First-principles data

PbB2HfS6 (space group R-3, no. 148); HSE; calculated lowest direct bandgap: 2.335 eV
Cu2MgSnSe4 (space group Pmn21), 119Sn Mössbauer spectrum; r²SCAN; Sn Mössbauer shift δ (w.r.t. CaSnO3 or SnO2): 1.85 mm/s; tin quadrupole splitting Δ: -0.07 mm/s; EFG Vzz (Sn): 0.81 ×10²¹ V/m²; asymmetry parameter η of the Sn EFG tensor: 0.70
Cd2ZnS3 (space group Imm2, no. 44), sulfur-on-zinc antisite (S_Zn), at the chemical potential limit most favorable to the defect; r2SCAN with HSE06 band edges; energy of defect formation with the Fermi level at the gap centre: 2.24 eV
Sc3Cu4Si2 (space group P-62m, no. 189); r²SCAN; average Bader charge of Sc: 1.56 e; average Bader charge of Cu: -0.52 e; average Bader charge of Si: -1.29 e
Hf3Fe6H8 (space group I41/a), double counting: fixed, bands: r2scan, kelvin: 600; r2SCAN+DMFT at 600 K with a fixed double counting; minimum of the magnetic-ion character at the VBM and at the CBM (DMFT, 0 if gapless or if the gap is set by a wide band): 0.00 %
TaMoCo4 (space group P-3m1); r2SCAN + spin-orbit coupling; orbital moment of Ta for c-axis magnetisation: -0.023 Bohr magnetons; Ta orbital magnetic moment (spin quantization axis along a): -0.015 Bohr magnetons
AgBi2SnSe5 (space group Cmc21, no. 36); r2SCAN+rVV10; PDOS(EF) of silver 4d orbitals per eV per atom of Ag: 0.065; PDOS(EF) of bismuth 6s orbitals per eV per atom of Bi: 0.005; PDOS(EF) of bismuth 6p orbitals per eV per atom of Bi: 0.16; PDOS(EF) of tin 5s orbitals per eV per atom of Sn: 0.41; PDOS(EF) of tin 5p orbitals per eV per atom of Sn: 0.17; PDOS(EF) of selenium 4p orbitals per eV per atom of Se: 0.23
cubic PtSn2(111)/cubic GaAs(111)B; r2SCAN+rVV10; d_min (film–substrate): 2.37 Å; interface dipole barrier: -0.19 eV
MgGeO3 ilmenite (10-11), top layer O, then Ge, from the bulk band edges; r²SCAN; E_vac − E_VBM: 8.85 eV
MgInGa2 (space group Pmmn, no. 59); r²SCAN; per-atom electron population of the occupied Ga(4p) states: 2.3; gallium 4p band centre (filled states only, Fermi level at zero): -3.47 eV
Sb2Se3 (space group P-3m1, no. 164); rev-vdW-DF2; volume per atom: 27.8 Å^3/atom [measured: Sb2Se3 (Pnma): volume 26.92 Å³/atom (diffraction)]
Ta6Au5C4 (space group P63/mmc); r²SCAN; density ρ: 16.11 g cm⁻³; energy relative to competing phases: 33 meV per atom; cohesive energy of the solid: 6.79 eV atom⁻¹; density of states at the Fermi energy: 0.30 per eV per atom
Ac2CuOsO8 (space group P-1, no. 2); r²SCAN; absolute local spin moment on Cu including SOC: 0.35 Bohr magnetons
CaMgLaAg (space group F-43m, no. 216); PET-MAD-S 1.6 (machine-learned potential); minimum optical phonon frequency ω_min at the Γ point (imaginary modes negative): 68.04 cm^-1
CdV3O7 (space group Pnma, no. 62); r2SCAN+U; shortest V–O bond length: 1.62 Å; shortest Cd–O bond length: 2.22 Å
YPdTl (space group P-62m, no. 189); r²SCAN; per-atom electron population of the occupied Y(4d) states: 1.9; yttrium 4d band centre (filled states only, Fermi level at zero): -2.29 eV; per-atom electron population of the occupied Pd(4d) states: 9.3; palladium 4d band centre (filled states only, Fermi level at zero): -3.19 eV; per-atom electron population of the occupied Tl(6s) states: 1.3; thallium 6s band centre (filled states only, Fermi level at zero): -7.01 eV
NbGa2Al (space group I-4m2, no. 119); r²SCAN; imaginary part of the interband dielectric function at 3 eV: 31; imaginary part of the interband dielectric function at 5 eV: 19
K4CoO4 (space group P42/nmc, no. 137); r2SCAN+U; volume per atom: 17.6 Å^3/atom
MgTi3Se6 (space group P21/m, no. 11); r2SCAN+rVV10; average Bader charge of Mg: 1.68 e; average Bader charge of Ti: 1.62 e; average Bader charge of Se: -1.09 e
Na2Sc6Hf3N6 (space group P63/mmc, no. 194); r2SCAN+rVV10; density ρ: 5.85 g cm⁻³; energy relative to competing phases: 79 meV per atom; cohesive energy of the solid: 6.02 eV atom⁻¹; density of states at the Fermi energy: 0.33 per eV per atom
ZrCuSiAs-type LaMnAsO (space group P4/nmm); r2SCAN and HSE06; frequency of the strongest IR mode: 298 cm^-1; integrated molar absorption coefficient of the strongest IR band: 1423 km/mol; IR intensity summed over all modes: 2821 km/mol; highest polar LO phonon frequency: 531 cm^-1
Mg2Ta2Ir3 (space group R-3m, no. 166); r²SCAN (remark: metallic, and in good metals electrons carry most of the heat); bulk modulus divided by modulus of rigidity: 2.10; longitudinal sound velocity vL: 4.35 km s⁻¹; shear wave velocity: 2.35 km s⁻¹; Debye sound velocity vD: 2.62 km s⁻¹; Debye temperature TD: 300 K; minimum phonon thermal conductivity: 0.74 W/(m K)
CaLaNi2Si4 (space group Amm2, no. 38); GGA-PBEsol; volume per atom: 17.0 Å^3/atom
La8Ta7SiO31F (space group P1, no. 1); r2SCANh; volume per atom: 13.4 Å^3/atom
HfTi2VSe8, P substituting for Se (next to 1 Hf and 2 Ti) in a sheet, 1 in 16; r²SCAN; WF: 5.83 eV
NiAuBi2 (10-11) (space group P-3m1, no. 164), top layer a half-occupied layer of Ni, then Bi; r²SCAN; specific surface energy: 0.68 J/m2
cubic RbHgF3(100)/rhombohedral CuRhO2(10-14); r2SCAN+rVV10; d_min (film–substrate): 1.95 Å
a-La0.6Ba0.4O1.3/4H-SiC; r2SCAN with hybrid band edges (remark: a learned potential made the glass); hole barrier height: 1.771 eV
BaAu2Te2 (space group Pnma, no. 62); HSE; calculated bandgap energy: 0.84 eV
In4AlP5 (space group I-4m2, no. 119); GFN1-xTB (tight binding); C44: 34.64 GPa; ν_VRH: 0.329; calculated Vickers hardness (empirical relation): 4.035 GPa; longitudinal acoustic velocity (polycrystalline average): 5.002 km s⁻¹; shear sound speed (polycrystalline): 2.524 km s⁻¹; Debye temperature from elastic wave velocities: 286.7 K
ZrS2I2 (space group C2/m, no. 12), S 2p core-level photoemission, reference: 2H-TaS2, in space group 194; r²SCAN; binding energy relative to the valence band maximum: 161.82 eV; core-level ΔEb: 1.01 eV; ΔBE (initial-state contribution): 0.32 eV; final-state relaxation component of ΔBE: 0.69 eV
Ba3W2O9 (space group R-3c, no. 167); r²SCAN; E above hull: 0.0 meV per atom; cohesive energy of the solid: 6.32 eV atom⁻¹; density ρ: 7.36 g cm⁻³; formation energy with SOC: -2.911 eV atom⁻¹